We ran r2SCAN+rVV10 on CdZnMn2Te4 (space group P-42m) and found that its total magnetic moment per atom is 0.00 μB per atom.
We ran PBEsol on Ca1 Fe1 Pt1 Si2 (space group I-4m2, no. 119) and found that its softest optical mode frequency at q = 0 (negative if unstable) is 165.5 1/cm.
We ran r2SCAN on S2 Se2 Te3 Zn7 (space group R3m, no. 160) and found that its softest optical mode frequency at q = 0 (negative if unstable) is 26.50 1/cm.
We ran r2SCAN+rVV10 on Cmcm NbB(010) on F-43m GaAs(110) and found that its shortest nearest-neighbor distance across the interface is 2.59 Å and its interfacial dipole is -0.445 eV.
When W3NiIr4 (space group I4/mmm) is calculated with r2SCAN, the abs. cross section per particle volume (small sphere in water, 400–700 nm) is 8.1 μm²/μm³ and the abs. cross section per particle volume (small sphere in water, 700–1350 nm) is 3.2 μm²/μm³.
When a Pd interstitial defect (Pd(i)) in wurtzite aluminum nitride is calculated with r2SCAN with HSE06 band edges, the no. of unpaired e⁻ (charge +4) is 0.00, the no. of unpaired e⁻ (charge +3) is 1, the no. of unpaired e⁻ (charge +2) is 2, the no. of unpaired e⁻ (charge +1) is 1, the no. of unpaired e⁻ (charge 0) is 0.00 and the no. of unpaired e⁻ (charge -1) is 1.
When zinc-blende gallium nitride (space group F-43m, no. 216) ((110) biaxial strain, ε = +2%) is calculated with PET-OMat-S (machine-learned potential), the V/N is 12.1 Å3/atom. In experiments on unstrained GaN (P63mc), the volume is 11.52 Å³/atom (diffraction).
When Fe3(SO4)4·2H2O (space group P21/c, no. 14) is calculated with r2SCAN+U, the nearest-neighbour H–O distance is 0.97 Å, the nearest-neighbour S–O distance is 1.46 Å and the nearest-neighbour Fe–O distance is 1.96 Å.
When Al1 Ca2 Rh5 Si2 (space group P4/mbm, no. 127) is calculated with r2SCAN, the real part of the relative permittivity at 633 nm is 1.3 and the imaginary part of the dielectric function at 633 nm is 19.
When RbLi2AsI6 (space group R-3) is calculated with r2SCAN+rVV10, the V/N is 39.1 Å3/atom.
When ScZrMo4 (space group F-43m) is calculated with r2SCAN, the number of electrons in occupied 3d states per Sc atom is 1.7, the occupied Sc 3d band centre relative to EF is -1.29 eV, the number of electrons in occupied 4d states per Zr atom is 2.9, the occupied Zr 4d band centre relative to EF is -1.41 eV, the number of electrons in occupied 4d states per Mo atom is 5.3 and the occupied Mo 4d band centre relative to EF is -2.07 eV.
When Ba2Mo2N5 (space group C2/m) is calculated with r2SCAN, the unscreened Drude ħω_p is 1.64 eV, the minimum unscreened plasma energy over polarizations is 0.18 eV, the lowest-energy plasmon is 0.96 eV, the onset of interband transitions is 1.40 eV, the energy width of the transparent range above the plasmon is 0.44 eV and the solar absorptivity of the opaque material is 71 %.